Within DFT (LDA), orthorhombic CoW (space group Pmma) is found to have a N(E) within ~0.4 eV of E<sub>F</sub> of 0.923 states/eV per atom.
Te2SO7 (space group Pmn21) (at 300 K) was studied in r2SCAN+rVV10, where its median MFP of heat-carrying phonons equals 16 nm, its median heat-carrier speed equals 2.0 km s⁻¹ and its median heat-carrier lifetime equals 7.3 ps.
The (10-14) surface of NaYbS2 (space group R-3m) (ending in S over NaYb) was studied in DFT-r2SCAN, where its azimuthally averaged tensile surface stress equals 0.7 N/m.
tetragonal In<sub>2</sub>Pd<sub>8</sub>Te (space group P4/mmm) was studied in DFT-r2SCAN, where its imaginary part of the interband dielectric function at 3 eV equals 9.0 and its imaginary part of the interband dielectric function at 5 eV equals 5.1.
Within DFT-PBEsol, SrFeSb2O6 (space group R3) is found to have a G<sub>VRH</sub> of 23.26 GPa, a modulus of elasticity (Hill average) of 61.95 GPa, a C11 of 136.0 GPa, a C12 of 96.95 GPa, a C13 of 41.52 GPa and a C33 of 47.76 GPa.
Within DD-RSH-CAM, an Al-on-C antisite defect (Al<sub>C</sub>) in orthorhombic aluminum tetraoxycarbide (space group Cmc2<sub>1</sub>) (remark: further charges may be stable) is found to have a (+/3+) thermodynamic transition level above the valence band edge of 3.14 eV, a (+/3+) thermodynamic transition level below the conduction band edge of 3.58 eV, a (-/+) thermodynamic transition level above the valence band edge of 4.16 eV and a (-/+) thermodynamic transition level below the conduction band edge of 2.56 eV.
Within r2SCAN + spin-orbit coupling, electrons in SrLa2O4 (space group Cmcm) is found to have a Seebeck coefficient S at T = 900 K and doping concentration 1e+18 cm⁻³ of -629 μV/K, a Seebeck coefficient S at T = 900 K and doping concentration 1e+19 cm⁻³ of -431 μV/K, a Seebeck coefficient S at T = 900 K and doping concentration 1e+20 cm⁻³ of -238 μV/K and a Seebeck coefficient S at T = 900 K and doping concentration 1e+21 cm⁻³ of -83 μV/K.
Measurements on Ga4Fe3 (C2/m) find a Debye temperature of 230 K (base-centred monoclinic, calorimetric, specific heat). Within DFT-r2SCAN, monoclinic Ga<sub>4</sub>Fe<sub>3</sub> (space group C2/m) (remark: metallic, and in good metals electrons carry most of the heat) is found to have a Pugh's ratio B/G of 1.87, a longitudinal elastic wave velocity (v<sub>l</sub>) of 5.25 km s⁻¹, a transverse acoustic velocity of 2.94 km s⁻¹, an average acoustic velocity of 3.27 km s⁻¹, a Debye temperature of 407 K and a κ<sub>min</sub> of 1.1 W/mK.
rhombohedral Cu<sub>3</sub>Co<sub>5</sub> (space group R-3m) was studied in SevenNet-0 (machine-learned potential), where its bulk modulus K equals 157 GPa.
Within DFT-r2SCAN, the (010) surface of Bi11MnO11(SO3)6F (space group P1) (remark: may be polar) is found to have a surface energy σ of 0.45 J m-2.
Within DFT-r2SCAN, CrAlB4 (space group Immm) is found to have a reflectance at 450 nm of 42 %, a reflectance at 550 nm of 40 %, a reflectance at 633 nm of 40 % and a reflectance at 650 nm of 40 %.
monoclinic Cr<sub>3</sub>RbS<sub>5</sub> (space group C2/m) was studied in DFT-r2SCAN, where its frequency of the highest phonon mode equals 388 1/cm, its ω<sub>LO</sub>,max at Γ equals 382 1/cm, its first moment of the normalized phonon density of states equals 231 1/cm, its equivalent Debye temperature for the first phonon frequency moment equals 443 K, its maximum phonon gap equals 0 1/cm and its vibrational energy at 0 K equals 43.0 meV per atom.
trigonal In<sub>6</sub>PN<sub>4</sub>Sb (space group P3m1) was studied in PET-MAD-S 1.6 (machine-learned potential), where its min. optical phonon freq. at Γ (imag. as negative) equals 18.13 1/cm.
a-Ge<sub>48</sub>Te<sub>14</sub>Se<sub>38</sub> was studied in r2SCAN+rVV10 (remark: a learned potential made the glass), where its mass per unit volume equals 4.968 g/cm^3, its modulus of elasticity in tension equals 28.042 GPa, its mean coordination number ⟨r⟩ equals 2.923, its average bond distance equals 2.552 Å and its E<sub>form</sub> equals -0.077 eV per atom.
Within DFT-r2SCAN, BaSrNH (space group P63mc) is found to have an average volume per atom of 22.3 Å³ per atom.
Within DFT-r2SCAN, a (10-10)-oriented trigonal Ti<sub>6</sub>O surface (space group P-31c) (Ti<sub>4</sub>O termination above 4 Ti) is found to have a work function of 3.19 eV.
Within r2SCAN+rVV10 with HSE06 band edges, a Ni dopant on a Mg site (Ni<sub>Mg</sub>) in tetragonal Cd<sub>2</sub>HgMgS<sub>4</sub> (space group I-42m) is found to have a number of unpaired electrons in the +1 charge state of 3, a number of unpaired electrons in the 0 charge state of 2 and a number of unpaired electrons in the -1 charge state of 1.
orthorhombic AgLaSrS<sub>2</sub>Se (space group Cmcm) was studied in DFT-r2SCAN, where its CBM effective mass equals 1.15 m0.
Within DFT-r2SCAN, Sc2Pd2GaAl3 (space group Cm) is found to have a mean atoms-in-molecules (AIM) basin volume for Sc of 11.8 Å³, a mean atoms-in-molecules (AIM) basin volume for Pd of 28.6 Å³, a mean atoms-in-molecules (AIM) basin volume for Ga of 19.6 Å³ and a mean atoms-in-molecules (AIM) basin volume for Al of 12.2 Å³.
monoclinic WNbSeS<sub>3</sub> (space group Pm) was studied in r2SCAN+rVV10, where its absorption cross section per particle volume (C<sub>abs</sub>/V) for a small sphere immersed in water, 400 to 700 nm equals 3.7 μm²/μm³ and its absorption cross section per particle volume (C<sub>abs</sub>/V) for a small sphere immersed in water, 700 to 1350 nm equals 3.5 μm²/μm³.
Within DFT-PBEsol, monoclinic WNbTaHfC<sub>4</sub> (space group Cm) (-1.5% [001] uniaxial strain, lateral dimensions fixed) is found to have a calculated bandgap of 0.00 eV.
Within DFT-r2SCAN, RbK3(TeO3)2 (space group P321) is found to have a calculated smallest direct gap of 4.03 eV and a calculated E<sub>gap</sub> with SO coupling of 3.80 eV.
Within DFT-r2SCAN, tetragonal LaBa<sub>8</sub> (space group I4/mmm) is found to have a crystal density of 3.64 g/cm^3, an atomisation energy per atom of 2.19 eV per atom and a DOS(E<sub>F</sub>) of 0.85 per eV per atom.
Within DD-RSH-CAM, Ti on Li's site in ferroelectric LiNbO3 (space group R3c) (remark: further charges may be stable) is found to have a (2+/3+) thermodynamic transition level above the valence band edge of 3.95 eV, a (2+/3+) thermodynamic transition level below the conduction band edge of 2.25 eV, a (+/2+) thermodynamic transition level above the valence band edge of 4.95 eV and a (+/2+) thermodynamic transition level below the conduction band edge of 1.25 eV.